Task: estimate the r2SCAN+rVV10 with HSE06 band edges result for a RbCaF3(100)/ZnIn2Te4(100) heterostructure.
Answer: hole barrier from RbCaF3 into ZnIn2Te4 -2.54 eV and electron barrier from ZnIn2Te4 into RbCaF3 4.73 eV

Task: estimate the r2SCAN meta-GGA result for Li6Zn3B4O12 (P-1).
Answer: effective electron mass at 15° to the b* axis 0.51 mₑ and electron effective mass perpendicular to that direction 0.63 mₑ

Task: estimate the B3LYP result for AsPTe2S4 (P1).
Answer: computed band-gap energy 2.0 eV

Task: estimate the optB86b-vdW result for Ag2Sr2PAs (P-6m2) (remark: without LO-TO splitting).
Answer: top zone-centre optical mode 218 cm⁻¹

Task: estimate the r2SCAN meta-GGA result for Ir4Nb3Mg (P4/mmm).
Answer: average Bader charge of Mg 1.60 e, average Bader charge of Nb 1.31 e and average Bader charge of Ir -1.38 e

Q: What does r2SCAN shifted to the HSE06 gap give for ScSrNaF6 (P-31c)?
A: The ordinary index n_o at 589 nm (E ⊥ c) is 1.43 and the c-axis refractive index at 589 nm is 1.42.

Task: estimate the r2SCAN+U result for BaCo2(PO4)2 (R-3).
Answer: average Bader charge of Ba 1.71 e, average Bader charge of Co 1.45 e, average Bader charge of P 3.85 e and average Bader charge of O -1.54 e

Q: What does r2SCAN+rVV10 give for C22H30CuN4O14S2 (P-1)?
A: The saturation magnetization is 0.018 T.

Q: What does r2SCAN+rVV10 give for a dilute Co solute in ordered InSb0.125As0.875 (F-43m) (remark: it replaces In; with a chemical potential of -0.4 eV for the replaced atom)?
A: The heat of solution with respect to the pure elemental solute is 1.19 eV.

Q: What does HSE06 hybrid DFT give for a 57R-SiC(10-14) slab (top layer Si (out of Si4C4), then C (out of SiC), Si (out of SiC), half a plane of Si4C4, 2 C (out of SiC2), 2 Si, C, Si, half a plane of C, SiC (out of Si2C) and Si, from the bulk band edges)?
A: The surface electron affinity χ is 3.4 eV.
Experimentally, SiC (4H, P63mc) has a surface electron affinity of 3.6 eV (300 K).

Q: What does r2SCAN meta-GGA give for PuCdLiO5 (C2/c)?
A: The average volume per atom is 14 Å3/atom.

Task: estimate the HSE06 hybrid DFT result for W2ZnLa2Sr2O12 (R-3).
Answer: crystal density 7.266 g cm⁻³, mean nearest-neighbour (NN) spacing 2.039 Å, lattice parameter a 5.643 Å, c-axis length 26.80 Å and avg. NN distance at the Sr site (6 neighbors) 2.575 Å

Q: What does r2SCAN meta-GGA give for Ti5Sn (P-62m)?
A: The plasma frequency is 2.69 eV, the root mean square (RMS) electron velocity on the Fermi surface is 2.26 ×10⁵ m/s, the ρ_0λ product is 16.6 ×10⁻¹⁶ Ω m², the smallest intraband plasma frequency is 2.12 eV, the maximum plasma energy ħω_p is 3.56 eV and the best-axis ρλ is 9.38 ×10⁻¹⁶ Ω m².

Task: estimate the r2SCAN meta-GGA result for Zn5Fe2 (P4/mbm).
Answer: magnetic moment per atom 0.0 Bohr magnetons per atom

Task: estimate the r2SCAN shifted to the HSE06 gap result for Nd2CaS2F4 (I4/mmm) (remark: 4f levels left out).
Answer: computed absorption edge offset above E_g 0.59 eV, direct-transition absorption onset at α = 10 × 10⁴ cm⁻¹ 4.74 eV, direct optical absorption coefficient α at λ = 589 nm 0.00 per μm and ideal solar cell efficiency for a 0.5 μm thick absorber with direct absorption only 3.1 %

Task: estimate the r2SCAN+rVV10 result for KReH2Cl8 (P-1).
Answer: convex hull distance ΔE_hull 10 meV/atom, E_coh 3.06 eV/atom, crystal density 3.11 g cm⁻³ and DFT+SOC formation energy -1.047 eV/atom

Q: What does r2SCAN meta-GGA give for InAg5Ca (I-4m2)?
A: The ρλ product along the least favorable axis is 14.6 ×10⁻¹⁶ Ω m².

Q: What does r2SCAN meta-GGA give for Cu3Fr4F10 (C2/m)?
A: The average volume per atom is 19 Å3/atom.

Task: estimate the r2SCAN+rVV10 result for Pt(111)/zabuyelite-type Li2CO3(001).
Answer: film–substrate separation 2.69 Å

Q: What does r2SCAN meta-GGA give for γ-brass Zn8Cu5?
A: The average volume per atom is 13 Å3/atom.
Experimentally, it has a volume of 13.46 Å³/atom (diffraction).

Task: estimate the HSE06 hybrid DFT result for H2BOF3 (P21/c).
Answer: computed band-gap energy 10.4 eV

Task: estimate the HSE06 hybrid DFT result for Hg3MgSeTe3 (R3m).
Answer: computed band-gap energy 0.5 eV

Q: What does r2SCAN meta-GGA give for GaRh5Ti4 (P4/mmm)?
A: The average volume per atom is 15 Å3/atom.

Q: What does r2SCAN meta-GGA give for Ga3NiCa4 (Pmm2)?
A: The hyperbolic window width is 0.00 eV and the avg. Im ε_inter for λ from 800 to 2500 nm is 29.